DFT results

RbLuTe2 (space group P63/mmc) was studied in DFT-HSE06, where its calculated band gap equals 2.05 eV. Y3CuS6 (space group P-1, triclinic) was studied in DFT-HSE06, where its calculated minimum direct energy gap equals 0.889 eV. GeSb2Se4 (space group R3m, rhombohedral) (T/K = 300) was studied in r²SCAN+rVV10, where its phonon frequency below which 50% of the heat is carried equals 43 cm-1 and its phonon frequency below which 90% of the heat is carried equals 99 cm-1. The V_Se defect in Hg4BeSe5 (space group I-4, tetragonal) (growth environment most conducive to this defect, lattice site 2c (0, 0.5, 0.25)) was studied in r²SCAN+rVV10 with HSE06 band edges (remark: further charges may be stable), where its charge-state +2 formation energy (E_F at the VB maximum) equals -0.03 eV and its charge-state 0 formation energy (E_F at the VB maximum) equals 0.87 eV. Within MACE-MPA-0 (machine-learned potential), dhcp Pd (ε = +1.6% along [11-20], all other strain components zero) is found to have a frequency of the lowest Γ-point optical mode (negative values denote imaginary frequencies) of 53.69 cm-1. The V_N-Mg_B associate in BN (space group F-43m, cubic) was studied in DFT-HSE06 (remark: v_N can rearrange into a lower defect), where its association energy ((Mg_B-V_N)[+2] from Mg_B[0] + V_N[+2], positive = bound) equals 3.74 eV, its association energy ((Mg_B-V_N)[+1] from Mg_B[-1] + V_N[+2], positive = bound) equals 3.72 eV, its association energy ((Mg_B-V_N)[0] from Mg_B[-1] + V_N[+1], positive = bound) equals 3.30 eV, its association energy ((Mg_B-V_N)[-1] from Mg_B[-1] + V_N[0], positive = bound) equals 3.36 eV and its association energy ((Mg_B-V_N)[-2] from Mg_B[-1] + V_N[-1], positive = bound) equals 2.37 eV. RbScSnBr6 (space group P312) was studied in r²SCAN+rVV10, where its B/G ratio equals 3.98, its longitudinal sound velocity equals 2.30 km/s, its transverse wave speed c_T equals 1.00 km/s, its mean acoustic wave velocity equals 1.13 km/s, its T_D equals 101 K and its lower limit of lattice thermal conductivity equals 0.22 W/(m·K). RhGeO4 (space group Cmmm, orthorhombic) ([010] axis strained uniaxially by +2%) was studied in MACE-MPA-0 (machine-learned potential), where its mean atomic volume equals 10.6 Å^3/atom. Ti2VC3 (space group Immm, orthorhombic) was studied in DFT-r2SCAN, where its crystallographic density D_x equals 5.20 g/cc, its formation energy ΔE_cp relative to the most competing phases equals 24 meV atom⁻¹ and its DOS(E_F) equals 0.34 per eV per atom. YGa (space group Cmcm, orthorhombic) was studied in DFT-PBEsol (remark: without LO-TO splitting), where its highest phonon wavenumber at q = 0 (without LO–TO splitting) equals 204 cm-1. Within r²SCAN+U, Li2Ni(PO4)F (space group Pnma) is found to have a n(F 2p) per atom summed over filled states of 5.8 and a VBM-referenced center of mass of the occupied F 2p partial DOS of -3.69 eV. Within DFT-r2SCAN, Y5ScMg4 (space group P4/mmm, tetragonal) is found to have a worst-axis ρ_0λ of 117 ×10⁻¹⁶ Ω m². Within r²SCAN+rVV10, BaCdSbH (space group P4/nmm) is found to have an electron effective mass of 0.19 mₑ. Within PET-OMat-S+D3(BJ) (machine-learned potential), SnSSe (space group P63mc) (+3% biaxial strain in the (0001) plane, other dimensions held) (remark: without LO-TO splitting) is found to have a highest phonon wavenumber at q = 0 (without LO–TO splitting) of 295 cm-1. Within r²SCAN+rVV10, Cs3(O2)2 (space group Fdd2, orthorhombic) is found to have a crystallographic density D_x of 4.66 g/cc, a formation energy ΔE_cp relative to the most competing phases of 2 meV atom⁻¹ and a crystal binding energy relative to isolated atoms of 3.08 eV/atom. Experiment gives Ti5Te4 (I4/m) a volume of 21.65 Å³/atom (diffraction). Within r²SCAN+rVV10, Ti5Te4 (space group I4/m) is found to have a mean atomic volume of 22.4 Å^3/atom.